Calculated properties

Compound, Symmetry, Case, Method, Remark, Result, experiment
tetragonal Mn2SiO4, I-42d, -, r²SCAN+U, -, incompressibility 109 GPa, "Mn2SiO4 (Pnma): bulk modulus = 128.9 GPa (300 K, adiabatic, isotropic average)"
orthorhombic InLaBaO4, Pca21, -, r²SCAN, -, average Bader charge of Ba 1.54 e; average Bader charge of La 2.09 e; average Bader charge of In 1.91 e; average Bader charge of O -1.38 e, -
monoclinic Mo2ZrO8, C2/m, -, r²SCAN+rVV10, -, hull distance 26 meV atom⁻¹; cohesive energy (E_coh) 6.25 eV per atom; volumetric mass density 4.35 g cm⁻³, Mo2ZrO8 (phase not stated): density = 3.9 g/cm³
monoclinic C18H28N2O9, C2, -, r²SCAN+rVV10, -, conduction-band effective mass along b 2.5 m_e; electron effective mass along the a axis 17 m_e, -
tetragonal FeBiO3, P4mm, under uniaxial strain of -1.5% in the [100] direction, HSE, -, calculated E_gap 3.0 eV, -
monoclinic GaPtRh6, C2/m, -, r²SCAN, -, incompressibility 261 GPa, -
tetragonal ZnPdMg2, P4/mmm, -, r²SCAN, -, shear modulus of elasticity 36.1 GPa; E-modulus 93.7 GPa; negative ratio of transverse to axial strain 0.30; volumetric mass density 5.56 g cm⁻³; incompressibility K 76.6 GPa; universal anisotropy index (5G_V/GR + KV/KR − 6) 3.2, -
RhSn2, Fm-3m, -, GGA-PBEsol, without LO-TO splitting, highest optical phonon frequency at Γ 163 cm^-1, -
monoclinic V2ZnO4, Cm, -, r²SCAN+U, -, V/N 11 Å3/atom, V2ZnO4 (Fd-3m): volume = 10.62 Å³/atom (diffraction)
TaVO4, I41md, -, r²SCAN+U, -, effective mass of electrons 4.00 m_e, -
tetragonal In6YSr, P4/mmm, -, r²SCAN, -, incompressibility 47 GPa, -
Pbcn W2C(101) on I-42d AgAlTe2(101), -, -, r²SCAN+rVV10 with HSE06 band edges, this method failed a lab check: a barrier's change between two metals on one substrate, electron barrier height 1.40 eV; hole barrier height 0.56 eV, -
trigonal Al3Cu10Ni, P3m1, P = 12 GPa, EAM (force field), -, V/N 11 Å3/atom, -
Ag2AsS2, Pc, -, r²SCAN shifted to the HSE06 gap, -, n(589 nm) for E ⊥ bc 3.13; RI at 589 nm (along c) 3.30; real part of the refractive index for E ∥ b at 589 nm 3.45, -
rhombohedral HfU3Tl3S8, R-3m, -, HSE, -, calculated E_gap 0.0 eV, -
TlHgSbBr6, P312, -, r²SCAN, -, directionally averaged hole effective mass (harmonic mean) 2.140 m_e; Hill-averaged shear modulus GH 4.11 GPa; aggregate Young's modulus Y (VRH) 11.33 GPa; elastic modulus C11 28.46 GPa; elastic modulus C12 17.19 GPa, -